Computed values

Within r²SCAN+rVV10, MgAl$_2$(CN$_2$)$_4$ (12$\bar{3}$2) (space group R$\bar{3}$m) (remark: perhaps lowered by a distortion) is found to have a specific surface energy of 0.7 J/m². Sm-type Ho was studied in r²SCAN (remark: metallic, and in good metals electrons carry most of the heat), where its Pugh ratio (K/G) equals 1.45, its longitudinal wave speed c$_L$ equals 3.07 km/s, its speed of sound (transverse waves) equals 1.84 km/s, its mean sound velocity v$_m$ equals 2.03 km/s, its T$_D$ equals 192 K and its amorphous limit of the lattice thermal conductivity equals 0.38 W m⁻¹ K⁻¹. Experimentally, Ho (P63/mmc) has a longitudinal speed of sound of 3.04 km/s (298 K), a transverse speed of sound of 1.86 km/s and a Debye temperature of 190 K (compiled low-temperature limit).